DFT results

Task: estimate the HSE06 hybrid DFT result for C₁₆H₁₄BrNO₂ (space group P2₁).
Answer: theoretical bandgap energy 4.7 eV

Task: estimate the r2SCAN meta-GGA result for AgCu₃ (space group Pmmn).
Answer: volume 13 Å³ per atom

Q: What does r2SCAN shifted to the HSE06 gap give for Cs₂GdO₄Y (space group P3̄m1)?
A: The n(0) is 1.92, the high-frequency dielectric constant is 3.70, the n(589 nm) is 1.96, the static electronic birefringence is 0.048, the Δn(589 nm) is 0.048 and the Abbe value is 37.

Q: What does r2SCAN meta-GGA give for Al₁₉Sc₄Ti₃Zr₂ (space group P4/mmm) (remark: the magnetic order is undecided)?
A: The max. atomic moment is 0.46 μ_B, the saturation magnetization is 0.03 T, the magnitude of the spin polarisation of the Fermi-level density of states is 5 % and the energy gain of the FM state over the most stable alternative spin configuration is 0.0 meV per magnetic atom.

Q: What does r2SCAN+U shifted to the HSE06 gap give for hexagonal FeLuO₃ (space group P6₃cm)?
A: The n(0) is 2.10, the high-frequency dielectric constant is 4.43, the n(589 nm) is 2.19, the static electronic birefringence is 0.090, the Δn(589 nm) is 0.104 and the Abbe value is 15.

Q: What does r2SCAN+U give for Cl₈PuSrTl₂ (space group P1̄)?
A: The theoretical bandgap energy is 0.9 eV.

Task: estimate the r2SCAN meta-GGA result for N₄Ti₃V (space group Pm3̄m).
Answer: average linear TEC at T = 100 K 2.4 ×10⁻⁶ K⁻¹, average linear TEC at T = 200 K 5.3 ×10⁻⁶ K⁻¹, average linear TEC at T = 300 K 7.0 ×10⁻⁶ K⁻¹, average linear TEC at T = 400 K 7.8 ×10⁻⁶ K⁻¹, average linear TEC at T = 500 K 8.3 ×10⁻⁶ K⁻¹ and average linear TEC at T = 700 K 8.8 ×10⁻⁶ K⁻¹

Task: estimate the r2SCAN with HSE06 band edges result for an Al self-interstitial in Al₂P₄Sr₃ (space group C2/c) (under the most favorable growth conditions for the defect).
Answer: defect formation enthalpy with the Fermi energy at midgap 1.99 eV

Task: estimate the HSE06 hybrid DFT result for C₂₈H₂₆N₄NiS₄ (space group P1̄).
Answer: theoretical direct gap Eg^dir 3.47 eV and theoretical SOC-corrected band gap 3.46 eV

Q: What does r2SCAN+rVV10 give for C₁₅H₁₁Cl₂N₃O₂S (space group P1̄)?
A: The ΔHf is -0.1 eV per atom.

Q: What does r2SCAN + spin-orbit coupling give for CCoInNi₂ (space group P4/mmm)?
A: The Co orbital magnetic moment (spin quantization axis along c) is 0.061 μ_B and the local orbital moment on C for spin quantisation along the a axis is 0.003 μ_B.

Task: estimate the HSE06 hybrid DFT result for MnO₆Sr₂Ti (space group Fm3̄m).
Answer: theoretical bandgap energy 2.7 eV

Q: What does r2SCAN+U give for LiCe2TiO6 (space group P21/c)?
A: The magnetization M is 0.0 Bohr magnetons per atom.

Q: What does r2SCAN+rVV10 give for ordered MgTe₀.₂₅Se₀.₅S₀.₂₅ (space group P4̄m2)?
A: The elastic shear modulus is 16.2 GPa, the modulus of elasticity in tension is 43.9 GPa, the Poisson's ratio ν is 0.35, the density is 3.22 g/cm³, the B is 49.2 GPa and the AU is 1.3.

Q: What does r2SCAN meta-GGA give for CuMg₃Rh₃Zn₂ (space group P6̄2m)?
A: The optical dielectric constant (real part, 633 nm) is -3.9 and the imaginary part of the dielectric function at 633 nm is 13.

Q: What does r2SCAN meta-GGA give for a Co₃Fe₁₃(110) slab (space group P4/mmm)?
A: The surface formation energy is 2.6 J/m².

Task: estimate the r2SCAN meta-GGA result for AuSnTi₂ (space group I4/mmm).
Answer: bulk modulus K 130 GPa

Q: What does HSE06 hybrid DFT give for phenacite (Be₂O₄Si)?
A: The ΔHf is -2.9 eV per atom.
When it is measured, the formation enthalpy is -2117 kJ/mol (298 K, NIST-JANAF thermochemical tables).

Task: estimate the HSEsol result for an Al₃Ga₂O₈(110) slab (space group C2/m) (14.5 Å thick film) (remark: doubtful: it includes the strain energy of another functional's geometry).
Answer: surface formation energy 1.8 J/m²

Q: What does r2SCAN meta-GGA give for AgRhTe₄ (space group P2₁/c)?
A: The magnetization M is 0.0 Bohr magnetons per atom.

Task: estimate the r2SCAN meta-GGA result for In₃Mg₂Sn₄ (space group C2/m).
Answer: elastic shear modulus 11.3 GPa, modulus of elasticity in tension 30.3 GPa, Poisson's ratio ν 0.34, density 6.00 g/cm³, B 26.7 GPa and AU 9.4

Q: What does r2SCAN meta-GGA give for the random-alloy phase of RuAl₀.₂₃₃Hf₀.₇₆₇ (space group Pm3̄m)?
A: The ΔHf is -0.8 eV per atom.

Task: estimate the r2SCAN meta-GGA result for Fe₆Ga₆Tm (space group Immm).
Answer: elastic shear modulus 72.8 GPa, modulus of elasticity in tension 184 GPa, Poisson's ratio ν 0.26, density 8.38 g/cm³, B 130 GPa and AU 0.39

Q: What does r2SCAN+rVV10 give for C₂₄H₁₆Cl₂CuN₂O₄ (space group P1̄)?
A: The ΔHf is -0.2 eV per atom.

Task: estimate the r2SCAN+U+rVV10 result for I₆InPbTi (space group P1).
Answer: volume 40 Å³ per atom

Q: What does r2SCAN meta-GGA give for Ir₃PtSc₄ (space group P4/mmm)?
A: The Bader partial charge averaged over Sc sites is 1.64 e, the Bader partial charge averaged over Ir sites is -1.67 e and the Bader partial charge averaged over Pt sites is -1.56 e.

Q: What does r2SCAN meta-GGA give for HgMn₃S₂Se₂ (space group R3m)?
A: The maximum spin magnetic moment on a single atom is 4.485 μ_B.

Task: estimate the GGA-PBEsol result for Ce₂GeIr (space group P2₁/m).
Answer: magnetization M 0.1 Bohr magnetons per atom

Q: What does r2SCAN meta-GGA give for Mg₂Os₄Si₅ (space group Ibam)?
A: The density is 10.08 g/cm³, the decomposition energy ΔEd (compound minus competing phases) is 206 meV/atom, the atomisation energy per atom is 5.59 eV per atom and the density of states at the Fermi energy is 0.15 per eV per atom.

Task: estimate the LDA+SOC result for AsLiRhSc (space group F4̄3m).
Answer: hole effective mass (harmonic mean over directions) 0.315 m0

Task: estimate the r2SCAN+rVV10 on a learned potential's paths result for Pb diffusion via vacancies in rock-salt PbTe (space group Fm3̄m) (ion charge: 2, path: the easiest).
Answer: barrier height for migration 1.36 eV

Task: estimate the HSE06+D3(BJ) result for Br₂I₂Sn (space group C2/c) (at 1.5 GPa).
Answer: theoretical bandgap energy 2.8 eV